DFT results

Hf2NbV3Al3 (space group R-3m) was studied in r2SCAN, where its formation energy equals -0.3 eV atom⁻¹.

AlSCl7 (space group R3m) was studied in r²SCAN+D4, where its electric field gradient Vzz at the Cl site equals 40.78 10²¹ V/m², its ηQ(Cl) equals 0.02, its ³⁵Cl NQR frequency equals 40.28 MHz and its ³⁵Cl nuclear quadrupole coupling constant equals 80.56 MHz.

Experimentally, CaZrO3 (perovskite, Pnma) has a formation enthalpy of -1766.9 kJ/mol, or -3.6625 eV/atom (298.15 K). Within r2SCAN, calcium zirconate (space group R3c) is found to have a formation energy of -3.6 eV atom⁻¹.

Within PBEsol, HfSiSe4 (space group I41/amd) is found to have a wavenumber of the lowest-lying optical phonon at the Brillouin zone centre (negative if imaginary) of -41.20 cm-1.

In experiments on CsCdBr3 (P63/mmc), a = 7.681, c = 6.726 Å (hexagonal) and the density is 4.77 g/cm³ (hexagonal). Within PBEsol, CsNiCl3-type cesium cadmium bromide is found to have a lattice parameter a of 7.629 angstrom, a lattice parameter c of 6.711 angstrom, a theoretical density of 4.763 g/cc and a ⟨dNN⟩ of 2.979 angstrom.

Within r²SCAN+rVV10, Al3 Te5 Tl1 (space group Cm) is found to have a theoretical density of 4.99 g/cc, a decomposition energy (negative if stable) of 50 meV/atom and an atomisation energy per atom of 3.39 eV atom⁻¹.

Within an independent-particle absorption spectrum (r²SCAN+rVV10, shifted to HSE06's gap), Ba2ZnAs2 (space group Ibam) (remark: by direct transitions alone, 0.23 eV above the indirect gap) is found to have an absorption onset (α = 1 μm⁻¹) of 1.40 eV.

Within PBE, Cu3Au-type TiZn3 is found to have an electronic density of states near the Fermi level (within about 0.2 eV) of 0.807 states/eV per atom and an average electron speed at the Fermi level of 3.553 10⁵ m/s.

A sheet of 1T-HfSe2 (space group P-3m1) (1 layer) was studied in SevenNet-0+D3(BJ) (machine-learned potential), where its cleavage energy equals 0.5 J/m².

Measurements on VN (B1, Fm-3m) find a bulk modulus of 268 GPa (film on MgO substrate, may not reflect bulk value). Within PET-OMAD-S (machine-learned potential), WC-type vanadium nitride (space group P-6m2) is found to have an incompressibility of 310 GPa.

Within MACE-MPA-0 (machine-learned potential), Nb1 Si1 Ta1 (space group P3m1) is found to have a wavenumber of the lowest-lying optical phonon at the Brillouin zone centre (negative if imaginary) of 94.87 cm-1.

Within HSEsol, C4 Si3 Ti1 (space group P-4m2) ((001) biaxial strain, ε∥ = +2%, ε⊥ = 0) is found to have a calculated direct band gap of 2.217 eV.

Within HSE06, As1 Ca3 P1 (space group R-3) is found to have a calculated minimum vertical gap between the valence and conduction bands of 2.04 eV.

Within r²SCAN+rVV10, S2 Sb2 Se1 (space group P21) is found to have a decomposition energy (negative if stable) of 46 meV/atom.

Within r²SCAN+rVV10, Bi5 Cd5 Li4 (space group R3m) is found to have a calculated band-gap energy of 0.0 eV.

Within PBE+D3, Al3 P2 Sb1 (space group I-4m2) (remark: doubtful) is found to have a CBM effective mass of 0.34 m₀.

Within r2SCAN, Ga1 Mg3 Yb4 (space group Im-3m) is found to have a largest atomic magnetic moment of 0.13 μ_B, a μ_0M_s of 0.03 T, a modulus of the electron spin polarization P(EF) of 55 % and an E(lowest non-FM order) − E(FM) of 0.6 meV per magnetic atom.

As measured, LuPt3 (Pm-3m) has a volume of 16.33 Å³/atom (diffraction). Within PBEsol, L12 LuPt3 is found to have a volume of 16 Å³ per atom.

Within an independent-particle absorption spectrum (r²SCAN+rVV10, shifted to HSE06's gap), Ba1 Ca1 I1 N1 (space group R-3m) is found to have an IPA optical dielectric constant of 5.28, a long-wavelength birefringence in the independent-particle approximation of 0.029, an index of refraction n(λ → ∞) at the independent-particle level of 2.30, a spread in the absorption edge across light polarizations of 0.01 eV and a calculated energy of the absorption threshold above the fundamental gap of 0.56 eV.

Sc2HfSe4 (space group P2/c) was studied in r²SCAN+rVV10, where its theoretical density equals 6.28 g/cc, its decomposition energy (negative if stable) equals 41 meV/atom, its atomisation energy per atom equals 5.47 eV atom⁻¹ and its total DOS at the Fermi energy equals 0.43 per eV per atom.

Within HSE06, Fr1 La1 O2 (space group R3m) is found to have a calculated band-gap energy of 4.2 eV.

Within r2SCAN, Mg1 N2 Sc6 Zn1 (space group Fm-3m) is found to have a volume of 18 Å³ per atom.

Lu1 Pd1 Zn2 (space group F-43m) was studied in r2SCAN, where its magnetization M equals 0.0 Bohr magnetons per atom.

defect chalcopyrite CdGa2Te4 (space group I-4) was studied in PET-OMAD-S (machine-learned potential), where its shear modulus (VRH average) equals 17.70 GPa, its VRH Young's modulus equals 44.13 GPa, its stiffness matrix element C11 equals 42.00 GPa, its stiffness matrix element C12 equals 17.95 GPa, its stiffness matrix element C13 equals 23.78 GPa and its stiffness matrix element C33 equals 48.33 GPa.